{"compound": "BaDy2S4", "space_group": "Pnma", "method": "hybrid DFT (HSE06)", "remark": "4f levels left out", "theoretical VBM–CBM gap [eV]": 2.62}
{"compound": "In5AgSeS7", "space_group": "R3m", "system": "using the Sc5AgSeS7 cell parameters", "method": "hybrid DFT (HSE06)", "theoretical VBM–CBM gap [eV]": 1.15}
{"compound": "NiPdO3", "space_group": "C2/c", "method": "r2SCAN+U", "theoretical VBM–CBM gap [eV]": 0.65}
{"compound": "VCr3", "space_group": "Cmcm", "system": "(110) surface, 9.3 Å film", "method": "DFT (LDA)", "theoretical VBM–CBM gap [eV]": 0.00}
{"compound": "SrHgSn", "space_group": "P63mc", "system": "ε_[0001] = +2%, uniaxial", "method": "DFT (LDA)", "theoretical VBM–CBM gap [eV]": 0.00}
{"compound": "BaCu6HgIn6O14", "space_group": "R-3", "method": "hybrid DFT (HSE06)", "theoretical VBM–CBM gap [eV]": 1.68}
{"compound": "SnZnTe2", "space_group": "R3m", "system": "at p = 1 GPa", "method": "r2SCAN+rVV10", "theoretical VBM–CBM gap [eV]": 0.24}
{"compound": "Na3Mn3FeS8", "space_group": "R-3m", "method": "hybrid DFT (HSE06)", "theoretical VBM–CBM gap [eV]": 0.00}
{"compound": "Zr5Ti2In5", "space_group": "C2/m", "method": "DFT (r2SCAN)", "theoretical VBM–CBM gap [eV]": 0.00}
{"compound": "C11H8N4O7", "space_group": "P-1", "method": "hybrid DFT (HSE06)", "theoretical VBM–CBM gap [eV]": 2.75}
{"compound": "MgSi2Se5", "space_group": "P1", "method": "r2SCAN+rVV10", "theoretical VBM–CBM gap [eV]": 2.04}
{"compound": "MoO3", "space_group": "P6322", "method": "hybrid DFT (HSE06)", "theoretical VBM–CBM gap [eV]": 2.47, "experiment": "MoO3 (orthorhombic alpha-MoO3, Pnma): band gap = 3.2 eV"}
{"compound": "Pu7GeBr12", "space_group": "R-3", "method": "r2SCAN+U", "theoretical VBM–CBM gap [eV]": 0.00}
{"compound": "ordered In3P0.5Sb1.5Bi", "space_group": "Cm", "system": "ε_[001] = +2%, uniaxial", "method": "rev-vdW-DF2", "theoretical VBM–CBM gap [eV]": 0.00}
{"compound": "XeNO3F", "space_group": "P21/c", "method": "hybrid DFT (HSE06)", "theoretical VBM–CBM gap [eV]": 4.43}
{"compound": "C3H5N9O3", "space_group": "P21", "method": "hybrid DFT (HSE06)", "theoretical VBM–CBM gap [eV]": 4.77}
{"compound": "Ag2MnAlTe4", "space_group": "I-4", "method": "hybrid DFT (HSE06)", "theoretical VBM–CBM gap [eV]": 0.00}
{"compound": "Ga2AlBN4", "space_group": "P-42m", "system": "biaxial ε∥ = +0.75%, (001) plane", "method": "DD-r2SCANH", "theoretical VBM–CBM gap [eV]": 4.70}
{"compound": "Zr2Te3", "space_group": "R-3c", "method": "hybrid DFT (HSE06)", "theoretical VBM–CBM gap [eV]": 0.00}
{"compound": "TiAlN", "space_group": "I-4m2", "method": "PBEsol+DMFT", "theoretical VBM–CBM gap [eV]": 0.00}
{"compound": "PdAl4Si", "space_group": "I41/amd", "method": "DFT (r2SCAN)", "theoretical VBM–CBM gap [eV]": 0.00}
{"compound": "CdSn2Te2Se", "space_group": "C2", "method": "HISS+SOC", "theoretical VBM–CBM gap [eV]": 0.00}
{"compound": "CHF2KO4S2", "space_group": "P21/c", "method": "r2SCAN+rVV10", "theoretical VBM–CBM gap [eV]": 5.66}
{"compound": "TiAuIn", "space_group": "Cmcm", "method": "hybrid DFT (HSE06)", "theoretical VBM–CBM gap [eV]": 0.00}
{"compound": "BaAgCu2F8", "space_group": "I-4", "method": "hybrid DFT (HSE06)", "theoretical VBM–CBM gap [eV]": 0.00}
{"compound": "K2OsBr6", "space_group": "C2/m", "method": "hybrid DFT (HSE06)", "theoretical VBM–CBM gap [eV]": 1.25}
{"compound": "ScZrCoNi2ZnSb3", "space_group": "P3m1", "method": "r2SCAN+rVV10", "theoretical VBM–CBM gap [eV]": 0.00}
{"compound": "Zr2BTe", "space_group": "R-3m", "method": "SOGGA", "theoretical VBM–CBM gap [eV]": 0.00}
{"compound": "ordered Mg0.2Cd0.4Zn0.4O", "space_group": "F222", "method": "hybrid DFT (HSE06)", "theoretical VBM–CBM gap [eV]": 1.93}
{"compound": "C10H9N3OS", "space_group": "P-1", "method": "hybrid DFT (HSE06)", "theoretical VBM–CBM gap [eV]": 3.68}
{"compound": "Pt2Al", "space_group": "Cmc21", "method": "DFT-PBEsol", "theoretical VBM–CBM gap [eV]": 0.00}
{"compound": "KCaTbBr6", "space_group": "P-31c", "method": "hybrid DFT (HSE06)", "remark": "4f levels left out", "theoretical VBM–CBM gap [eV]": 5.69}